DFT results

formula; space group; system; theory; remark; result; experiment
L12 Ir3Ti; -; -; r²SCAN; -; near-Fermi-level density of states (DOS, window half-width ≈ 0.4 eV) 0.687 states/eV per atom; -
Ga2In5Sb7; R3m, rhombohedral; -; r2SCAN+D4; -; near-Fermi-level density of states (DOS, window half-width ≈ 0.4 eV) 0.053 states/eV per atom; -
Pt4MgY3Sb4; P-43m, cubic; -; TPSS; -; near-Fermi-level density of states (DOS, window half-width ≈ 0.4 eV) 0.284 states/eV per atom; -
USbTe; P4/nmm; -; PBEsol+SOC; -; "near-Fermi-level density of states (DOS, window half-width ≈ 0.4 eV) 1.906 states/eV per atom; largest on-site spin moment 1.942 μ_B; maximum absolute m_orb over all atomic sites 2.673 μ_B"; ordered moment = 1.93 μB (tetragonal P4/nmm, single crystal, for U, magnetization)
ScCoIr2B2; Cccm; -1% biaxial strain in the (010) plane; DFT-LDA; -; near-Fermi-level density of states (DOS, window half-width ≈ 0.4 eV) 0.481 states/eV per atom; -
Ir3Pt; P4/mmm; -; r2SCAN+rVV10; -; near-Fermi-level density of states (DOS, window half-width ≈ 0.4 eV) 0.997 states/eV per atom; -
Zn2NiO4; Imma, orthorhombic; -1.5% (010) biaxial strain; r²SCAN; doubtful: the average over energy may be far from the value at the Fermi level itself, and can even change the other way; near-Fermi-level density of states (DOS, window half-width ≈ 0.4 eV) 0.337 states/eV per atom; -
MoO2; Pa-3; -; r²SCAN; -; "near-Fermi-level density of states (DOS, window half-width ≈ 0.4 eV) 0.232 states/eV per atom; near-EF spin polarization 96.88 %; largest on-site spin moment 1.893 μ_B"; -
WTi3Se3Te5; P3m1, trigonal; -; DFT-LDA; -; near-Fermi-level density of states (DOS, window half-width ≈ 0.4 eV) 0.552 states/eV per atom; -
ReW3O12; Cm, monoclinic; -; DFT-LDA; -; near-Fermi-level density of states (DOS, window half-width ≈ 0.4 eV) 0.122 states/eV per atom; -
A-site-ordered perovskite Cu3Fe4LaO12; -; Cu_Fe^{0} defect, 40-atom host supercell; r²SCAN; doubtful: the cells may differ in a second way, such as a distortion that only some of them made, so their differences needn't come from the stated change; "near-Fermi-level density of states (DOS, window half-width ≈ 0.4 eV) 0.201 states/eV per atom; largest on-site spin moment 3.742 μ_B"; -
AlCo4Mn3; I4/mmm, tetragonal; -; mBEEF; -; "near-Fermi-level density of states (DOS, window half-width ≈ 0.4 eV) 0.696 states/eV per atom; near-EF spin polarization 50.55 %; largest on-site spin moment 3.162 μ_B"; -